Simulation summary

formula  symmetry  system  functional  remark  result  experiment
AlH3  R-3c  +2% biaxial strain in the (10-10) plane  MACE-MPA-0 (machine-learned potential)  -  strain energy per atom 2.593 meV atom⁻¹; average in-plane stress (σ_xx + σ_yy)/2 (tensile > 0) 2.223 GPa  -
orthorhombic silicon disulfide  -  +3.6% strain applied along the [100] axis  PBEsol+D3  -  volume 23.0 Å³ per atom  unstrained SiS2 (Ibam): volume = 24.96 Å³/atom (diffraction)
Rb4Fe3Cl12  R-3m  -  r²SCAN+U+rVV10  -  density 3.25 g/cc; decomposition energy (negative if stable) -3 meV atom⁻¹  -
TlCrSe2  P63/mmc  -  BEEF-vdW  the magnetic order is undecided  maximum local magnetic moment 3.02 Bohr magnetons; saturation magnetic polarisation J_s 0.35 T; Fermi-level spin polarization magnitude 83 %; min(E_non-FM) − E_FM 7 meV per magnetic atom  -
Ca4AsPO  I4mm  3/3 superlattice  PW91  -  hole eff. mass (directional harmonic avg.) 0.373 m0  -
barium antimonate  P-31m  -  PBE0@PBE  -  calculated lowest direct bandgap 5.561 eV  -
MnRuSi  Pnma  -  r2SCAN  -  enthalpy of formation -0.53 eV per atom  -
YbMg2As2  P-3m1  -  r2SCAN  -  modulus of elasticity in shear 43.1 GPa; tensile modulus 103 GPa  -
zinc-blende cadmium sulphide  F-43m  P = 6 GPa  PBEsol  -  bulk modulus 88 GPa  CdS (hexagonal, P63mc) at ambient pressure: bulk modulus = 59 GPa (293 K, polycrystal average from single-crystal data)
body-centered cubic potassium metal (110) surface  -  -  r²SCAN+rVV10  -  work function Φ 2.43 eV  work function = 2.39 eV (single crystal, (110) face)
+1.5%-strained NC–Si–Si(CH2)–F dimer configuration  -  -  VASP (PBE, half hole)  -  ΔBE(N 1s) -1.06 eV; right-atom Si 2p BE shift 0.85 eV  -
CaCl2-type CaBr2  Pnnm  -  PBE  -  volume 34.1 Å³ per atom  volume = 32.74 Å³/atom (diffraction)
calcium gadolinium aluminate  I4mm  -  r2SCAN  -  density 6.02 g/cc; decomposition energy (negative if stable) 5 meV atom⁻¹; energy of cohesion 6.48 eV per atom  -
SrHgSn2O6  Pmn21  -  r2SCAN  -  calculated E_g^dir 1.23 eV  -
BaBi  Cmmm  -  r²SCAN+rVV10  -  calculated energy gap 0.00 eV  -
Na5TlO4  Pmmn  -  r2SCAN  -  volume 15.7 Å³ per atom  -